Table 2. Electron affinity of some elements
Element	EA (kJ/mol)
Os	104
Ni	112
Te	190
Eu	11
La	54
Nd	9.4